Computed values

Within PET-OMat-S (machine-learned potential), CoPtCuAl5 (space group P4mm, no. 99) is found to have a volume of 14.1 Å³ per atom.
Ba3Ga2Pb2 (space group Immm) was studied in DFT-r2SCAN, where its unscreened intraband plasma energy equals 2.08 eV, its smallest principal Drude plasma energy ħω_p equals 0.90 eV, its energy of the lowest plasmon mode equals 9.95 eV, its solar energy absorption of an opaque layer equals 55 %, its luminous transmittance of a 10 nm thick film equals 26 % and its spectral width of the hyperbolic regime equals 0.19 eV.
Zn3Ga2Cr12S24 (space group I-4m2) (at 600 K) was studied in DFT-r2SCAN, where its phonon frequency below which 50% of the heat is carried for a grain size of 100 nm equals 70 1/cm and its phonon frequency below which 90% of the heat is carried for a grain size of 100 nm equals 144 1/cm.
A substitutionally disordered alloy of GdFe0.75V0.25O3 (space group Pnma, no. 62) was studied in r2SCAN+U, where its E_f equals -2.92 eV per atom.
Rb2PtClF3 (space group Amm2, no. 38) was studied in DFT-r2SCAN, where its splitting of the top two valence bands equals 0.21 eV.
Within DFT-HSE06, KRhF6 (space group R-3, no. 148) (P = 5 GPa) (remark: without LO-TO splitting) is found to have a highest optical phonon frequency at Γ of 673 1/cm.
Ce on Si's site in beta-Si3N4 (space group P63/m) was studied in DFT-HSE06, where its photoluminescence linewidth at 300 K for recombination of a valence-band hole with the defect in charge state -1 equals 0.65 eV.
Within DFT-r2SCAN, WSi (space group P4/nmm, no. 129) is found to have a crystal density of 12.55 g/cm3, a ΔE vs. competing phases of 6 meV/atom and a DOS at EF of 0.19 per eV per atom.
Within optB88-vdW, ordered Ba0.125Sr0.875Sn2 (space group Pm, no. 6) (remark: doubtful: it includes the strain energy of another functional's geometry) is found to have a mixing energy relative to BaSn2 and SrSn2 in the Pnma structure of 9.617 meV/atom.
Within strained cells' stresses (r2SCAN), AgCuZnSiSe4 (space group I-4, no. 82) is found to have a longitudinal modulus CL as entered in AMSET of 96 GPa.
Within DFT-r2SCAN, the (001) surface of Cu2MgSnSe4 (space group I-4) (ending in Sn (out of CuSn) over 2 Se, from the bulk band edges) is found to have a surface IP of 5.09 eV.
Sc3GeN (space group P4/mbm, no. 127) was studied in DFT-r2SCAN, where its maximum phonon frequency equals 513 1/cm, its arithmetic mean of the phonon frequencies equals 249 1/cm, its θD (from mean phonon frequency) equals 478 K, its widest phononic band gap equals 44 1/cm, its vibrational energy at 0 K equals 46.4 meV/atom and its cV(298 K) equals 0.489 kJ/(kg K).
Within r2SCAN+rVV10 shifted to the HSE06 gap, Pb3As2Te6 (space group R-3m, no. 166) is found to have a calculated blueshift of the absorption onset from the bandgap of 0.04 eV, a direct optical absorption onset E_onset at 10 μm⁻¹ of 1.02 eV, an α_direct at λ = 589 nm of 150 per μm and a theoretical maximum power conversion efficiency of a 0.5 μm thick solar cell from direct absorption of 17.8 %.
Fe2P2O7 (space group P-1) was studied in r2SCAN+U, where its elastic stiffness C11 equals 164 GPa, its elastic stiffness C12 equals 123 GPa, its elastic stiffness C13 equals 67.7 GPa, its elastic stiffness C22 equals 232 GPa, its elastic stiffness C23 equals 107 GPa and its elastic stiffness C33 equals 149 GPa.
3R-WS2 (space group R3m, no. 160) (under uniaxial strain of +1% in the [11-20] direction, other dimensions fixed) was studied in r2SCAN+D3(BJ), where its strain-induced change in total energy equals 1.336 meV/atom and its longitudinal stress in uniaxial tension (+) or compression (−) equals 2.493 GPa.
Within DFT-r2SCAN, ordered Ba0.5Sr0.5MgSi (space group P4mm, no. 99) (T/K = 300) (remark: metallic, and in good metals electrons carry most of the heat; the lattice part leaves out scattering by electrons, so may be too high) is found to have a κL along a of 4.2 W/(m K), a lattice contribution to the b-axis thermal conductivity of 4.2 W/(m K) and a c-axis phonon thermal conductivity kph of 2.4 W/(m K).
Within DFT-r2SCAN, Tm2Co3Ga9 (space group Cmcm, no. 63) is found to have a density of electronic states at εF of 0.34 per eV per atom.
Within r2SCAN+U, GaCrMoO6 (space group P4_2nm, no. 102) is found to have a Bader volume averaged over Ga sites of 6.9 Å3, a Bader volume averaged over Cr sites of 7.6 Å3, a Bader volume averaged over Mo sites of 8.3 Å3 and a Bader volume averaged over O sites of 11.7 Å3.
Within DFT-HSE06, Pb2TeO5 (space group C2/c, no. 15) is found to have a calculated direct band gap of 3.66 eV, a calculated band gap including spin-orbit coupling of 3.23 eV and a calculated lowest direct bandgap including spin-orbit interaction of 3.51 eV.
SrTeF6 (space group P2_1/c, no. 14) was studied in DFT-r2SCAN, where its crystal density equals 4.39 g/cm3, its ΔE vs. competing phases equals 1 meV/atom and its energy of cohesion equals 4.17 eV per atom.
O at the Sb position in ordered In0.75Al0.25Sb (space group P-43m, no. 215) (growth conditions giving the lowest defect formation energy) was studied in r2SCAN+rVV10 with HSE06 band edges, where its defect formation energy with EF halfway between the VBM and CBM equals 3.96 eV.
Within r2SCAN+rVV10, VTeS2 (space group P2/m) is found to have a magnetisation μ0M of 0.10 T and a spin polarization at the Fermi level of 9 %.
NiSeO3·2H2O (space group P2_1/c, no. 14) was studied in r2SCAN+U, where its elastic stiffness C44 equals 36.2 GPa, its elastic stiffness C55 equals 22.4 GPa, its elastic stiffness C66 equals 24.2 GPa, its elastic stiffness C15 equals 6.0 GPa, its elastic stiffness C25 equals -8.5 GPa and its elastic stiffness C35 equals 2.7 GPa.
Within r2SCAN+rVV10, Pd2GeO6 (space group C2/m) is found to have a frequency of the lowest Γ-point optical mode (negative values denote imaginary frequencies) of 132.5 1/cm.
Within DFT-r2SCAN, Cu2CdSiSTe2Se (space group Cm) (+2.4% shear strain between [100] and [010]) is found to have a frequency of the lowest Γ-point optical mode (negative values denote imaginary frequencies) of 43.99 1/cm.
Within DFT-HSE06, the (11-20) surface of La3AlVS7 (space group P63) (ending in La over LaS2, from the bulk band edges) is found to have a surface electron affinity χ of 1.28 eV.
Within DFT (LDA), Ni3Sn4 (space group C2/m) (at 10 GPa) is found to have an electronic DOS in a window of about ±0.2 eV centered on the Fermi energy of 0.362 states/eV per atom.
Within r2SCAN+D3(BJ), GaSeBr7 (space group Pc, no. 7) (+1% uniaxial deformation along [100]) is found to have a volume of 33.9 Å³ per atom. In experiments on unstrained GaSeBr7 (Pc), the volume is 33.69 Å³/atom (208 K, diffraction).
the tetragonal GeO2(100)/orthorhombic LaOS(201) interface was studied in r2SCAN+rVV10 with HSE06 band edges, where its valence band lineup (GeO2 measured from LaOS) equals -2.57 eV and its conduction band lineup (GeO2 measured from LaOS) equals -1.34 eV.
LiSnCl3 (space group R3c, no. 161) was studied in r2SCAN+rVV10, where its rigidity modulus equals 7 GPa and its Young's modulus (Y) equals 19 GPa.
PbCl2 (space group P2_1/m, no. 11) ((100) plane strained biaxially by +1.5%, remaining dimensions unchanged) was studied in DFT-PBEsol, where its strain-induced change in total energy equals 2.102 meV/atom and its average of the two in-plane principal stresses (tension taken as positive) equals 0.748 GPa.
AgCuHgF6 (space group P42nm) was studied in DFT-r2SCAN, where its effective DOS Nv (T = 300 K) equals 1.4e+21 cm⁻³, its valence-band separation Ev1 − Ev2 within the VBM spin channel equals 0.00 eV and its separation of the valence-band edges of the two spin channels equals 0.16 eV.